When the (110) surface of Fe8Al (I4/mmm, #139) is calculated with r²SCAN, the surface energy σ is 2.27 J/m^2. When NiAg3In2 (P-3m1, #164) is calculated with PBEsol, the wavenumber of the lowest-lying optical phonon at the Brillouin zone centre (negative if imaginary) is 50.77 cm-1. We ran r2SCAN+rVV10 on Ca2NiSi (R3m, #160) and found that its hyperbolic bandwidth is 0.21 eV and its avg. Im ε_inter for λ from 800 to 2500 nm is 24. We ran r2SCAN+rVV10 on the (001) surface of Tm(OH)2Cl (P2_1/m, #11) (Cl termination above H) (remark: 4f levels left out) and found that its direction-averaged surface stress (tensile positive) is 0.1 N/m. When Y2FeC2 (C2/m, #12) is calculated with r²SCAN, the 11 component of the elastic stiffness tensor in Voigt notation is 198 GPa, the 12 component of the elastic stiffness tensor in Voigt notation is 55.1 GPa, the 13 component of the elastic stiffness tensor in Voigt notation is 36.2 GPa, the 22 component of the elastic stiffness tensor in Voigt notation is 256 GPa, the 23 component of the elastic stiffness tensor in Voigt notation is 43.5 GPa and the 33 component of the elastic stiffness tensor in Voigt notation is 195 GPa. When La3Au2As4 (C2/m, #12) is calculated with r2SCAN+rVV10, the avg. Im ε_inter for λ from 800 to 2500 nm is 13. We ran r²SCAN on LiCa2C3H (P4/mbm, #127) and found that its volume is 12.3 Å³/atom. Experiment gives it a volume of 12.48 Å³/atom (150 K, diffraction). We ran HSE06 on LuSbBr3 (P-3, #147) and found that its theoretical band gap is 1.62 eV.